First-principles data

We ran SCAN+rVV10 on a 2D sheet of PdPS in Pbcn (2 layers thick) and found that its surface ionization energy is 5.99 eV. We ran r²SCAN on Sc3NiZn2 in P4/mmm and found that its color coordinate L* is 71, its CIELAB a* (+ red, − green) is -1, its CIELAB b* is 0.00 and its CIELAB chroma is 1. We ran HSE06 on the (Sn_Ga–H_i) defect complex in GaAs and found that its pairing energy (p-type limit, E_F = E_v, isolated defects minus complex) is -0.36 eV, its pairing energy (E_F = E_v + E_g/2, isolated defects minus complex) is 0.11 eV, its pairing energy (n-type limit, E_F = E_c, isolated defects minus complex) is 0.58 eV and its pairing energy (neutral defects, isolated defects minus complex) is 1.46 eV. When ScZrMnCo3 in R3m is calculated with r2SCAN with spin–orbit coupling, the theoretical (BH)_max is 99 kJ/m³ and the spin part of the magnetisation is 0.71 T. We ran r²SCAN on Ho2SiO4S in Pbcm and found that its dimensionless Fröhlich coupling strength for electrons is 2.27, its conduction-band polaron binding energy is 117 meV, its electron polaron effective mass is 0.92 m₀, its Fröhlich electron-phonon coupling parameter for holes is 3.57, its binding energy E_pol of a hole polaron is 190 meV and its mean energy of the longitudinal polar phonons is 50 meV. When Cs2HgSn3S8 in P212121 is calculated with r2SCAN+rVV10, the electron mass parallel to the a-axis is 0.28 m₀, the c-axis electron effective mass is 0.34 m₀ and the conduction-band effective mass along b is 0.37 m₀. When Sc6MnIn2 in P-62m is calculated with r²SCAN, the electronic density of states at the Fermi level N(E_F) is 0.71 per eV per atom. We ran r2SCAN with spin–orbit coupling on B2 MgO and found that its r2SCAN band gap with spin-orbit coupling is 3.49 eV. Measurements on MgO (Fm-3m) find a band gap of 7.8 eV. When MgZr4S8 in C2/m is calculated with r²SCAN, the elastic stiffness C46 is -5.1 GPa. We ran r2SCAN+rVV10 on Ta0.57Ti0.43O2.285 glass (remark: a learned potential made the glass) and found that its mass density is 6.31 g cm⁻³. When the (0001) facet of Ba2Zr7O16 in R-3 (terminated by 3 O, with 3 Zr beneath, from the bulk band edges) is calculated with r²SCAN, the surface ionization energy is 6.72 eV. When ScAg2Zn9 in R-3m is calculated with r²SCAN, the imaginary part of the interband dielectric function at 3 eV is 22 and the imaginary part of the interband dielectric function at 5 eV is 4.7. We ran PET-OMAD-S (machine-learned potential) on Ba2GaSi3 in Pmm2 (remark: without LO-TO splitting) and found that its highest phonon wavenumber at q = 0 (without LO–TO splitting) is 406 1/cm. When Lu on Hf's site next to Mg on Hf's site in monoclinic HfO2 in P21/c is calculated with HSE06 (remark: the host may rearrange around Lu_Hf–Mg_Hf(0); the host may rearrange around Mg_Hf(+1)), the pairing energy ((Lu_Hf–Mg_Hf)⁰ formed from Lu_Hf⁻ + Mg_Hf⁺, isolated defects minus complex) is 0.71 eV. We ran HSE06 on Na4PtSc3O8 in C2/m and found that its calculated bandgap energy is 2.39 eV. When ordered Hf0.5Ti1.5N in Amm2 is calculated with r²SCAN, the V/N is 13.1 A^3/atom. We ran r2SCAN+rVV10 with HSE06 band edges on C vacancy in C17H16N2 in P-1 (site 2i at 0.15 0.85 0.67) and found that its number of singly occupied orbitals in the 0 charge state is 0.00 and its number of singly occupied orbitals in the -1 charge state is 1. When a Be_i center in ZnBeTe2 in Pmn21 is calculated with HSE06 (remark: further charges may be stable), the (0/2−) defect level above the top of the valence band is 2.23 eV and the (0/2−) defect level below the bottom of the conduction band is 0.34 eV. We ran rVV10 on a 2D sheet of Zn2In2S5 in R3m (2 layers thick) and found that its cleavage energy E_cl is 0.79 J/m². When La2W3O12 in C2/c (300 K) is calculated with r²SCAN, the heat-carrier mean free path (median) is 18 nm, the κ-weighted median phonon speed is 1.9 km s⁻¹ and the median phonon scattering time for heat-carrying modes is 8.6 ps. We ran r²SCAN on the (101) facet of ScPd5S in P4/mmm (Pd-terminated, with Pd and Pd beneath) and found that its work function is 4.28 eV. We ran r²SCAN on WFe2Ni in I-4m2 and found that its optical absorption per unit volume of a small spherical particle in water between 400 and 700 nm is 7.7 μm²/μm³ and its optical absorption per unit volume of a small spherical particle in water between 700 and 1350 nm is 3.8 μm²/μm³. When CuPdO2 in Pmmm is calculated with r2SCAN+U, the electronic density of states at the Fermi level N(E_F) is 0.14 per eV per atom. When ZrZn11Ga in C2/m is calculated with r²SCAN, the intraband plasma frequency is 4.97 eV, the rms electron group velocity at E_F is 7.54 ×10⁵ m/s, the resistivity–mean free path product (ρλ) is 17.0 ×10⁻¹⁶ Ω m², the plasma frequency along the direction where it is lowest is 4.70 eV, the largest principal plasma frequency is 5.42 eV and the ρ_0λ along the best axis is 14.3 ×10⁻¹⁶ Ω m².